Experimentally, CdS (F-43m) at ambient pressure has a volume of 24.81 Å³/atom (diffraction). At the PET-OMAD-S (machine-learned potential) level, zinc-blende CdS (at p = 2 GPa) shows an atomic volume of 24.0 Å^3/atom. According to GGA-PBE, tetragonal SrPtAl$_4$Si$_2$ (P4/mmm, No. 123) has a ΔH$_f$ of -0.56 eV atom⁻¹. According to r2SCAN+rVV10, triclinic Th$_2$Te$_4$O$_{11}$Cl$_2$ (P$\bar{1}$, No. 2) has a magnetic moment per atom of 0.00 Bohr magnetons per atom. At the r²SCAN level, tetragonal Nb$_3$Ru (P4/mmm, No. 123) shows a bulk resistivity at room temperature of 8.7 μΩ cm. In experiments on unstrained LaAuGe (P63mc), the volume is 23.45 Å³/atom (diffraction). At the GGA-PBE level, hexagonal LaAuGe (P6$_3$mc, No. 186) (ε$_{biax}$ = -0.75% in the (0001) plane) shows an atomic volume of 24.1 Å^3/atom. According to r²SCAN, monoclinic AuPO$_4$ (C2/c, No. 15) has an electronic dielectric constant of 3.87, a wavenumber of the lowest optical phonon at the Γ point of 98 cm⁻¹ and a wavenumber of the highest vibrational mode at the Brillouin zone center with TO–LO splitting of 1115 cm⁻¹. At the r2SCAN+rVV10 level, tetragonal Tl$_2$AgCuI$_4$ (I$\bar{4}$2m, No. 121) shows an atomic volume of 31.9 Å^3/atom. According to r²SCAN, hexagonal BaZn(CO$_3$)F$_2$ (P6$_3$/m, No. 176) has a magnetic moment per atom of 0.00 Bohr magnetons per atom. At the MACE-MPA-0 (machine-learned potential) level, tetragonal TiWRuCu (P4mm, No. 99) shows a ΔH$_f$ of -0.07 eV atom⁻¹. At the r²SCAN level, orthorhombic PdAg$_5$Cd (001) (Imm2, No. 44) (remark: on the Cd side of (001), nearest to Pd) shows an energy barrier for dissociating gaseous H$_2$ on the surface (r²SCAN) of 0.98 eV, a r²SCAN transition state energy for dissociative chemisorption of H$_2$ of 0.98 eV and a r2SCAN final-state (FS) energy of H$_2$ split into neighbouring adsorbates of 0.82 eV. At the r²SCAN level, a 2D sheet of CdSeMoO$_6$ (+0.5% in-plane biaxial strain) shows a calculated minimum direct band gap of 3.828 eV. According to r²SCAN, tetragonal YPd$_2$Be$_2$ (P4/mmm, No. 123) has a calculated VBM–CBM gap of 0.00 eV. According to GLLB-SC, tetragonal InAl$_2$BN$_4$ (P$\bar{4}$2m, No. 111) has a m$_h$* (harmonic average over directions) of 0.569 m_0. Measurements on AgBiTe2 (phase not stated) find a density of 8.14 g/cm³ (X-ray density). According to r2SCAN+rVV10, cubic AgBiTe$_2$ (Fd$\bar{3}$m, No. 227) has a ρ of 8.18 g cm⁻³, an energy relative to the most stable decomposition products of 13 meV atom⁻¹ and a cohesive energy (E$_{coh}$) of 2.87 eV atom⁻¹. At the r2SCAN+U level, cubic ordered K$_{0.5}$Na$_{0.5}$NiF$_3$ (Fm$\bar{3}$m, No. 225) shows a magnetic moment per atom of 0.00 Bohr magnetons per atom. According to HSE, half-Heusler FeTiTe has a calculated direct band gap of 2.63 eV. According to r²SCAN, hexagonal La$_2$Ni$_2$Te (P$\bar{6}$m2, No. 187) has a magnetic moment per atom of 0.00 Bohr magnetons per atom. At the r2SCAN, from the Fermi surface level, rhombohedral LuMo$_6$S$_8$ (R$\bar{3}$, No. 148) shows a ⟨ħω_p⟩ of 1.51 eV. At the LDA level, the (11-20) surface of Hg2STe (P3m1) (8.8 Å film) (remark: doubtful: it includes the strain energy of another functional's geometry) shows a surface formation energy of 0.17 J/m^2. At the r²SCAN level, orthorhombic Li$_9$MoTc$_7$O$_{32}$ (Amm2, No. 38) shows a ρ of 3.55 g cm⁻³, an energy relative to the most stable decomposition products of 21 meV atom⁻¹ and a cohesive energy (E$_{coh}$) of 5.00 eV atom⁻¹. When Fe(OH)3 (phase not stated) is measured, the formation enthalpy is -1.23 eV/atom (precipitated). At the r2SCAN+rVV10 level, rhombohedral Fe(OH)$_3$ (R3c, No. 161) shows a ΔH$_f$ of -1.27 eV atom⁻¹. According to r2SCAN+U, cubic Li$_3$UO$_4$ (Pm$\bar{3}$m, No. 221) has a ρ of 6.65 g cm⁻³. According to r²SCAN, cubic CaRuH$_3$ (Pm$\bar{3}$m, No. 221) has a ρ of 5.06 g cm⁻³, an energy relative to the most stable decomposition products of 144 meV atom⁻¹, a cohesive energy (E$_{coh}$) of 3.58 eV atom⁻¹ and a density of states at the Fermi level of 0.21 per eV per atom. At the GGA-PBE level, half-Heusler MgAgSb shows a ΔH$_f$ of -0.24 eV atom⁻¹. At the r2SCAN+rVV10 level, RbNa3Pd2C4 (P21/m) shows a calculated VBM–CBM gap of 1.13 eV. According to r²SCAN, tetragonal TiSb$_2$ (I4/mcm, No. 140) has a ρ of 7.40 g cm⁻³, an energy relative to the most stable decomposition products of -39 meV atom⁻¹ and a density of states at the Fermi level of 0.18 per eV per atom. Experiment gives unstrained BAs (cubic, F-43m) a band gap of 1.81 eV. According to PBE0@PBE, cubic BAs (ε$_{biax}$ = +2.4% in the (001) plane, all other strains zero) has a calculated VBM–CBM gap of 2.12 eV. At the r²SCAN level, cubic FeCuBe$_4$ (F$\bar{4}$3m, No. 216) shows a ΔH$_f$ of -0.07 eV atom⁻¹. According to PBE+D3(BJ), orthorhombic ordered Sb$_2$Se$_{1.5}$Te$_{1.5}$ (Pmn2$_1$, No. 31) (ε$_{biax}$ = +1% in the (010) plane, all other strains zero) has a calculated minimum direct band gap of 0.481 eV. At the PET-OMat-S (machine-learned potential) level, AlB2-type MgB$_2$ (P6/mmm, No. 191) (ε$_{biax}$ = -2.4% in the (11$\bar{2}$0) plane) shows a wavenumber of the lowest-lying optical phonon at the Brillouin zone centre (negative if imaginary) of 342.0 cm⁻¹. According to GGA-PBEsol, hexagonal Mo$_3$Ir (P$\bar{6}$m2, No. 187) has an atomic volume of 15.1 Å^3/atom. In the lab, unstrained OsO2 (P42/mnm) shows a volume of 10.75 Å³/atom (diffraction). According to PET-OMat-S (machine-learned potential), tetragonal OsO$_2$ (P4$_2$/mnm, No. 136) (ε$_{biax}$ = -4.5% in the (110) plane) has an atomic volume of 10.3 Å^3/atom.